Simulation summary

Crystal	Symmetry	System	Method	Remark	Result	lab value
Mg3Au4In7	C2/m	-	r2SCAN	-	E_f -0.2 eV atom⁻¹	-
Co2Ni3Pt3	Pmmm	-	r2SCAN	-	E_f -0.1 eV atom⁻¹	-
BaAg5 (0001) (P6/mmm)/BaAg2 (011) (Imma) interface	-	-	r²SCAN+rVV10	-	work of separation 1.35 J/m2; shortest interfacial contact distance 2.69 Å; contact potential difference Φ(film) − Φ(substrate) 1.92 eV	-
zincblende magnesium sulphide	-	-	AM05	-	theoretical smallest valence-to-conduction band separation at the same k-point 3.42 eV	-
β-lithium gallium oxide	-	-	r2SCAN	-	E_f -2.2 eV atom⁻¹	-
chalcopyrite ZnSiP2	I-42d	-	r2SCAN	-	pressure coefficient dω/dp of the highest optical phonon 6.9 cm-1/GPa; Grüneisen constant of the highest-frequency vibration 1.33; minimum mode Grüneisen parameter for frequencies at or above 50 cm-1 -0.5; bulk modulus (K) 94 GPa	bulk modulus = 97.5 GPa (powder)
In3Al3Sb2As4	P3m1	at 1 GPa	PET-OMAD-S+D3(BJ) (machine-learned potential)	-	atomic volume 26 Å³/atom	-
InAlTe2	I4/mcm	CB electrons	r²SCAN+SOC	The undoped crystal's own electrons and holes change the coefficient by 10 μV/K or more up to 10¹⁹ per cm³ at 300 K, up to 10¹⁹ at 600 K and up to 10²⁰ at 900 K, and the second set's often at heavier doping and lower temperature too. Those values, of which some even have their sign reversed, hang on the gap, and on giving electrons and holes the same relaxation time. r2SCAN usually makes a gap too narrow. HSE06 gives these bands a gap of 0.18 eV	largest ratio of power factor to scattering time at 300 K 3.7 ×10¹⁰ W/(m K² s); largest ratio of power factor to scattering time at 600 K 12 ×10¹⁰ W/(m K² s); largest ratio of power factor to scattering time at 900 K 22 ×10¹⁰ W/(m K² s)	-
SrCaAl2Si2N6	P1	-	r2SCAN	-	E_f -1.5 eV atom⁻¹	-
VAuAl(100)	P4/nmm	terminated by half a plane of VAuAl, with VAuAl beneath	r2SCAN	-	γ_surf 1.7 J/m2	-
PtNi2Si4	R-3m	-	PBEsol	-	bulk modulus 180 GPa	-
Sc8ZrN6	R-3	-	r2SCAN	-	Vzz at the N nucleus 0.59 ×10²¹ V/m²; quadrupole asymmetry parameter for nitrogen 0.38; unsigned quadrupole coupling constant (QCC) of N 0.290 MHz; highest ν_NQR(N) 0.245 MHz	-
Co2NiPt8	C2/m	-	r2SCAN	-	Vzz at the Co nucleus -4.40 ×10²¹ V/m²; unsigned quadrupole coupling constant (QCC) of Co 44.7 MHz; highest ν_NQR(Co) 9.57 MHz; Vzz at the Ni nucleus -4.09 ×10²¹ V/m²; quadrupole asymmetry parameter for nickel 0.79	-
Ir (001) on a Ni2Si (210) substrate	-	-	r²SCAN+rVV10	-	equilibrium interfacial distance d0 1.62 Å	-
Rb4FeSbCl12	P4/mmm	-	r²SCAN+U+rVV10	-	conduction-band effective mass 1.30 m_0	-
C10H6N2O4	P-1	-	r²SCAN+rVV10	-	electron mass 12° off the ab-plane normal 6.0 m_0; effective mass of electrons at an angle of 21° to the crystallographic a axis 13 m_0; effective mass of electrons at an angle of 22° to the crystallographic b axis 19 m_0	-